Computed values

bismuth-I was studied in r²SCAN+rVV10, where its density equals 9.77 g/cm^3, its energy relative to competing phases equals 0 meV atom⁻¹, its cohesive energy of the solid equals 2.55 eV atom⁻¹ and its electronic DOS g(E_F) equals 0.07 per eV per atom. Experimentally, Bi (R-3m) has a density of 9.75 g/cm³ (trigonal, 298 K) and a cohesive energy of 209.6 kJ/mol (enthalpy of atomisation). Within optB88-vdW, P1 Sr1 Zn2 (I-4m2, no. 119) (on the lattice of SrAu2P) is found to have a N(E) within ~0.2 eV of E_F of 0.391 states/eV per atom and a mean Fermi speed of 5.378 10⁵ m/s. A neutral vacant Sc site (VSc) in Ag3 Pd1 Sc4 (P4/mmm, no. 123) (site 2g at 0 0 0.12, Sc-rich) was studied in r2SCAN, where its energy of formation with atoms fixed at their unrelaxed positions equals 2.39 eV and its change in total magnetic moment equals 0.0 Bohr magnetons. Within HSE06 + SOC, p-type conduction in ZnSe (zinc selenide) (Fm-3m, no. 225) is found to have a Seebeck coefficient S at T = 900 K and doping concentration 1e+18 cm⁻³ of 40 μV/K, a Seebeck coefficient S at T = 900 K and doping concentration 1e+19 cm⁻³ of 42 μV/K, a Seebeck coefficient S at T = 900 K and doping concentration 1e+20 cm⁻³ of 57 μV/K and a Seebeck coefficient S at T = 900 K and doping concentration 1e+21 cm⁻³ of 120 μV/K. CsLu7Se11 (Cmce) was studied in PBE+D3, where its theoretical smallest direct gap equals 1.46 eV. Within r2SCAN, Ag1 As2 Cu1 O6 (C2/c, no. 15) is found to have an effective mass of holes at 4° to the a-axis of 7.6 m0, a m_h* along b of 12 m0 and a hole effective mass at 4° from the c* axis of 20 m0. Within r2SCAN, Al3 Cu1 Hf3 Ni2 (P-62m, no. 189) is found to have an elastic constant C11 of 246 GPa, an elastic constant C12 of 63.2 GPa, an elastic constant C13 of 148 GPa, an elastic constant C33 of 152 GPa and an elastic constant C44 of 119 GPa. Ba2Ga3Bi2 (C2/m) was studied in r²SCAN+rVV10, where its K_0 equals 34 GPa. Within r2SCAN, Li2Ca3NpO6 (C2/m) is found to have an absolute value of the spin moment μ_S at the Np site (SOC included) of 2.45 Bohr magnetons. Within r2SCAN, AuCu3-type uranium trialuminide is found to have a theoretical bandgap of 0.00 eV. In the lab, it shows a band gap of 0 eV (a metal, no gap). Within SCAN, C1 Hf1 N1 Ti1 (Pmma, no. 51) is found to have a theoretical bandgap of 0.00 eV. amorphous Ge23In10Te67 was studied in r²SCAN with HSE06's shift (remark: a learned potential made the glass; this method failed a lab check: Tauc gap, between like materials), where its theoretical Tauc-plot optical bandgap equals 0.546 eV. Au1 Ba1 Pd1 Zn1 (R3m, no. 160) was studied in r2SCAN, where its lightness in the CIE L*a*b* color space equals 78, its CIE a* equals 1, its colour coordinate b* equals 10 and its CIELAB chroma C* equals 10. Al7 As2 Sb5 (R3m, no. 160) (+2% uniaxial strain along [11-20], other dimensions held) was studied in PET-OMAD-S (machine-learned potential) (remark: without LO-TO splitting), where its highest phonon wavenumber at q = 0 (without LO–TO splitting) equals 345 cm-1. Br5 Cs2 In2 (Ima2, no. 46) was studied in r²SCAN+rVV10, where its 5p orbital population per Cs atom (occupied states) equals 6.0, its occupied Cs 5p band center relative to the Fermi level equals -9.42 eV, its 5s orbital population per In atom (occupied states) equals 1.6, its occupied In 5s band center relative to the Fermi level equals -4.37 eV, its 5p orbital population per In atom (occupied states) equals 1.2 and its 4p orbital population per Br atom (occupied states) equals 5.5. Within HSE06, rutile NiF2 (P42/mnm) is found to have a maximum magnitude of the atomic-sphere moment μ(Ni) of 1.76 Bohr magnetons. In the lab, it shows an ordered moment of 2 μB (rutile, for Ni).